Simulation summary

compound & space group & case & method & remark & result & measured \\
\hline
CdSn2Te4 & R-3m & - & r²SCAN+rVV10 & - & density 6.63 g/cm³; cohesive energy 2.91 eV/atom; states at Fermi level 0.272 per eV per atom & - \\
SrPbO$_{3}$ & Cmcm & - & r²SCAN & - & density 7.87 g/cm³; energy above competing phases 26 meV/atom; cohesive energy 4.53 eV/atom & SrPbO3 (orthorhombic distorted perovskite, Pnma): density = 7.79 g/cm³ \\
LaAuSb$_{2}$ & P4/nmm & - & GGA-PBEsol & - & coherence length without defects 759 nm; product of λ and the phonons' mean square energy 66 meV²; spread of the superconducting gap over the Fermi surface 110 %; London penetration depth without defects 55 nm; logarithmic mean energy of the phonons that couple 9.1 meV & - \\
LiMnO2 & P21/c & - & GGA-PBEsol & - & calculated band gap 0.73 eV & - \\
WTiN & R3m & on the lattice of WMoN & WC & - & density of states within about 0.2 eV of the Fermi level 0.724 states/eV per atom; mean Fermi velocity 3.269 10⁵ m/s & - \\
Mg2ZrSnO6 & P4/mmm & - & GGA-PBE & doubtful & hole mass (harmonic mean over directions) 1.670 m_e & - \\
teepleite (Na$_{2}$[B(OH)$_{4}$]Cl) & - & - & r²SCAN & - & electronic permittivity by r2SCAN 2.34 & - \\
BaRh$_{2}$Ge$_{2}$ & I4/mmm & - & anisotropic Eliashberg theory in PBEsol & - & superconducting temperature by anisotropic Eliashberg theory 0.0 K & - \\
TaRuAs & F$\bar{4}$3m & - & GGA-PBE & - & net moment 0.00 μB/atom & - \\
fluorite-type AuGa$_{2}$ & - & P = 10 GPa & MACE-MPA-0 (machine-learned potential) & without LO-TO splitting & top optical phonon 171 cm-1 & - \\
Hf$_{2}$TiN$_{3}$ & P$\bar{3}$m1 & - & GGA-PBEsol & - & resistivity times mean free path, ρλ (along c) 8.550 10⁻¹⁶ Ω m² & - \\
LiReGa$_{2}$ & Fm$\bar{3}$m & - & r²SCAN & - & density 9.83 g/cm³; cohesive energy 3.66 eV/atom; states at Fermi level 0.35 per eV per atom & - \\
CuZnS$_{2}$ & P3m1 & - & r²SCAN & - & energy of formation -0.61 eV/atom & - \\
MgTi$_{2}$Ir$_{2}$Sn$_{2}$ & I$\bar{4}$2d & - & an independent-particle absorption spectrum (r²SCAN, shifted to HSE06's gap) & by direct transitions alone, 0.15 eV above the indirect gap & photon energy at which absorption reaches 1 per μm 1.71 eV & - \\
hcp Hf & - & P = 4.5 GPa & LDA & - & lowest optical phonon at the zone centre (negative if imaginary) 73.31 cm⁻¹ & - \\
LiInO2 & I41/amd & - & HSE06@PBE & - & calculated band gap 3.27 eV & band gap = 4.0 eV (tetragonal, powder, UV-vis diffuse reflectance) \\
CaMnSi$_{2}$ & Cmcm & - & r²SCAN & - & volume 18.4 Å³/atom & - \\
LiScS$_{2}$ & R$\bar{3}$m & - & LDA & - & calculated smallest direct gap 2.328 eV & - \\
PbGe$_{2}$Se$_{2}$ & P$\bar{3}$m1 & - & r²SCAN+rVV10 & - & calculated band gap 0.00 eV & - \\
demicheleite-(I) (BiSI) & - & - & r²SCAN+D4 & - & density-of-states mass of the electrons 1.26 mₑ; electrons' least distance to the next band, among the states near their edge 0.00 eV; electron mass in the lightest direction 0.25 mₑ; electron mass in the heaviest direction 1.63 mₑ; electrons' distance to the next band at their edge 0.10 eV; density-of-states mass of the holes 4.65 mₑ & - \\
Sr3GeO & Pnma & - & r²SCAN+rVV10 & - & share of the lattice thermal conductivity that is tunnelling between modes in r2SCAN with dispersion forces at 300 K 16 %; mean width of the phonons, as a share of their frequency, in r2SCAN with dispersion forces at 300 K 2.7 %; free path beyond which half of the heat is carried at 300 K by the Boltzmann equation in r2SCAN 6.1 nm; mean lattice thermal conductivity with one isotope of each element at 300 K by the Boltzmann equation in r2SCAN 1.99 W/(m K); share of the heat-carrying phonons' scattering that is by four-phonon collisions at 300 K by the Boltzmann equation in r2SCAN 13 %; lattice thermal conductivity in its best direction at 300 K by the Boltzmann equation in r2SCAN 2.06 W/(m K) & - \\
MnGaF$_{5}$ & C2/c & - & r²SCAN+U & - & density 4.08 g/cm³; energy above competing phases 10 meV/atom & MnGaF5 (β, orthorhombic): density = 4.12 g/cm³ (297 K) \\
Al$_{3}$Nb$_{6}$O$_{11}$ & P$\bar{3}$m1 & - & r²SCAN & - & density 6.03 g/cm³; energy above competing phases 129 meV/atom; cohesive energy 6.57 eV/atom; states at Fermi level 0.32 per eV per atom & - \\
ZrCo2Si4 & Cmcm & - & GGA-PBE & - & shear modulus 58 GPa; Young's modulus 156 GPa & - \\
HAsO2 & P21 & - & r²SCAN+D4 & - & volume 12.3 Å³/atom & - \\
FeNiSi & P63/mmc & - & r²SCAN & - & density 7.07 g/cm³; cohesive energy 5.01 eV/atom; states at Fermi level 0.49 per eV per atom & - \\
RbHgF3 & P21 & - & r²SCAN & - & calculated least direct gap 2.92 eV & - \\
zinc-blende AlAs & - & +1.5% strain applied along the [111] axis & GGA-PBE & - & energy relative to the unstrained cell 2.014 meV/atom; uniaxial stress, positive in tension 1.831 GPa & - \\
CaTiVO$_{5}$ & Pmn2$_{1}$ & - & r²SCAN & - & bulk modulus 78 GPa & - \\
NaMgBi & Pnma & - & GGA-PBE & - & energy of formation -0.40 eV/atom & - \\
CuAu$_{2}$RhO$_{4}$ & P2/m & - & r²SCAN & - & density 10.52 g/cm³; energy above competing phases 39 meV/atom; states at Fermi level 0.74 per eV per atom & - \\
ScMn2FeIr4 & Cmmm & - & r²SCAN & - & energy of formation -0.50 eV/atom & - \\